DFT (r2SCAN) gives U2Co3Ge [P63/mmc] a reflectance at a wavelength of 450 nm of 57 %, a reflectance at a wavelength of 550 nm of 60 %, a reflectance at a wavelength of 633 nm of 63 % and a reflectance at a wavelength of 650 nm of 63 %.
MACE-MPA-0 (machine-learned potential) predicts that Nb4W3 [R-3m] has a GH of 69.54 GPa, an E_Hill of 191.4 GPa, an elastic stiffness coefficient c11 of 347.8 GPa, an elastic stiffness coefficient c12 of 198.1 GPa, an elastic stiffness coefficient c13 of 228.5 GPa and an elastic stiffness coefficient c33 of 315.9 GPa.
HSE06 + SOC gives conduction electrons in CaPbO3 [Pnma] a peak thermoelectric power factor per relaxation time at 300 K of 2.6 ×10¹⁰ W/(m K² s), a peak thermoelectric power factor per relaxation time at 600 K of 7.4 ×10¹⁰ W/(m K² s) and a peak thermoelectric power factor per relaxation time at 900 K of 13 ×10¹⁰ W/(m K² s).
rVV10 gives Cu2GeSSe2 [Cmc21] a median photon energy hν for optical transitions of 2.096 eV.
PBEsol+DMFT predicts that Co2Pt7 [P-31m] has a maximum long-time d-shell magnetic moment in the paramagnetic phase of 1.617 μ_B and a largest equal-time local magnetic moment of any d shell of 1.903 μ_B.
DFT (PBEsol) predicts that NaAuF6 [R-3m] (at 1.5 GPa) has a lowest Γ-point phonon frequency excluding acoustic modes (imaginary reported as negative) of -62.18 cm-1.
r2SCAN+rVV10 gives Co2Te3Se [C2/m] a λ_dip (reflectance) of 690 nm and a reflectivity at the dip wavelength of 49 %.
DFT (LDA) gives WPt2Si3 [Pmc21] (remark: doubtful: it includes the strain energy of another functional's geometry) an E_form of -0.60 eV/atom.
HSE06 + SOC gives p-type transport in ZnHfO3 [R-3c] a peak thermoelectric power factor per relaxation time at 300 K of 16 ×10¹⁰ W/(m K² s), a peak thermoelectric power factor per relaxation time at 600 K of 43 ×10¹⁰ W/(m K² s) and a peak thermoelectric power factor per relaxation time at 900 K of 67 ×10¹⁰ W/(m K² s).
DFT (r2SCAN) predicts that NaLiAg2HfS4 [P-42m] (+2% biaxial strain in the (001) plane) has a lowest Γ-point phonon frequency excluding acoustic modes (imaginary reported as negative) of 39.38 cm-1, a mean high-frequency relative permittivity of 4.019, a polarization-averaged long-wavelength refractive index of 2.005 and an optical anisotropy Δn (ne − no) of -0.182.
HSE06 + SOC gives ordered Mg0.25Cd0.75Te [P-43m] a thermopower of the undoped material at 900 K assuming DOS-proportional scattering of -943 μV/K.
DFT (r2SCAN) gives La2NBr2F [Ibam] a DOS effective mass md* of the conduction band of 0.73 m_e, a Nc at 300 K of 1.6e+19 per cm³, an energy offset of the second conduction band from the first of 0.76 eV, an effective hole mass of 2.5 m_e, a hole density-of-states effective mass of 5.9 m_e and a valence-band effective DOS at 300 K of 3.6e+20 per cm³.
DFT (PBEsol) predicts that ordered Zr0.5Ti0.5PdSi2 [Pm] has a mean density of states in a window of roughly ±0.4 eV centred on EF of 0.451 states/eV per atom.
DFT (r2SCAN) gives Ca4InGe4 [C2/c] a per-atom electron population of the occupied In(5s) states of 1.3, an occupied In 5s band centre relative to EF of -5.36 eV, a per-atom electron population of the occupied In(5p) states of 2.4, an occupied In 5p band centre relative to EF of -2.88 eV, a per-atom electron population of the occupied Ge(4s) states of 1.5 and an occupied Ge 4s band centre relative to EF of -8.28 eV.
r2SCAN with HSE06 band edges predicts that an arsenic vacancy in KCu4AsS4 [P21] (remark: further charges may be stable) has a relaxation energy for electron capture in charge state -1 of 0.48 eV and a PL band width W(300 K) for electron capture by the -1 state of 0.37 eV.
DFT (r2SCAN) predicts that Rh5In4Sn [P4/mmm] has an interband ε2 averaged over 800–2500 nm of 17.
r2SCAN+rVV10 predicts that cubic ZnTe (110) on top of tetragonal CdSnAs2 (110) has an ideal work of separation of 1.07 J/m^2, a shortest interfacial contact distance of 2.39 angstrom and an interface dipole of 0.03 eV.
DFT (r2SCAN) predicts that CuMgRhF6 [P42nm] has a volume of 11.8 Å³/atom.
DFT (r2SCAN) predicts that YCo3Sn2 [P6/mmm] has an average QTAIM charge of Y of 1.68 e, an average QTAIM charge of Co of -0.42 e and an average QTAIM charge of Sn of -0.20 e.
r2SCAN+U predicts that V3O5F3 [Cc] has an avg. Bader vol. (V) of 6.9 Å³, an avg. Bader vol. (O) of 13.1 Å³ and an avg. Bader vol. (F) of 12.9 Å³.
DFT (r2SCAN) predicts that SmRh4B4 [P42/nmc] has a single-axis rms displacement u_rms (Sm, 298 K) of 0.069 angstrom, a single-axis rms displacement u_rms (Rh, 298 K) of 0.066 angstrom and a single-axis rms displacement u_rms (B, 298 K) of 0.082 angstrom.
DFT (r2SCAN) gives Co3Ni2Pd [C2/m] an avg. Bader vol. (Co) of 10.7 Å³, an avg. Bader vol. (Ni) of 11.0 Å³ and an avg. Bader vol. (Pd) of 14.9 Å³.
PET-MAD-S 1.6 (machine-learned potential) predicts that a (11-20)-oriented surface of Pb2CdSeTe2 [P3m1] (4.4 Å film) has a γ_surf of 0.16 J/m^2.
r2SCAN+U+rVV10 predicts that KWCl6 [C2/c] has a b-axis hole effective mass of 4.5 m_e, a hole eff. mass (4° from [101]) of 12 m_e and a hole eff. mass (5° from [10−1]) of 18 m_e.
HSE06 + SOC gives half-Heusler MgCuBi a thermopower of the undoped material at 300 K assuming DOS-proportional scattering of -2 μV/K, a thermopower of the undoped material at 600 K assuming DOS-proportional scattering of -4 μV/K and a thermopower of the undoped material at 900 K assuming DOS-proportional scattering of -6 μV/K.
vdW-DF3-opt2 gives alpha-V2O5 a volume of 12.6 Å³/atom. Experiment gives it a volume of 12.65 Å³/atom (diffraction).
GW (G₀W₀@r2SCAN) gives Sc2CuAgSn2S6 [Cm] a calculated Eg (direct) of 2.292 eV.
G0W0+BSE predicts that RbCsSc2Se4 [P-6m2] (on the lattice of RbCsSc2S4) has a ground-state direct-exciton binding energy of 0.366 eV, a lowest bright exciton energy of 3.007 eV and a RI at 589 nm (incl. excitons) of 2.791.
r2SCAN + SOC predicts that electrons in CaSi2B2O8 [P-1] has a peak thermoelectric power factor per relaxation time at 300 K of 5.8 ×10¹⁰ W/(m K² s), a peak thermoelectric power factor per relaxation time at 600 K of 17 ×10¹⁰ W/(m K² s) and a peak thermoelectric power factor per relaxation time at 900 K of 27 ×10¹⁰ W/(m K² s).
DFT (r2SCAN) gives IrCo5Al2 [Amm2] a volume of 11.9 Å³/atom.
DFT (PBEsol) predicts that paraelectric BaAl2O4 (-0.75% uniaxial strain along [1-100]) has a calculated VBM–CBM gap of 3.97 eV. Experiment gives BaAl2O4 (P63) an optical gap of 6.5 eV (roughly, at 10 K, by ultraviolet excitation spectroscopy, on a powder).
HSE06+BSE gives PtS2O8 [C2/m] a lowest bright exciton energy of 2.658 eV.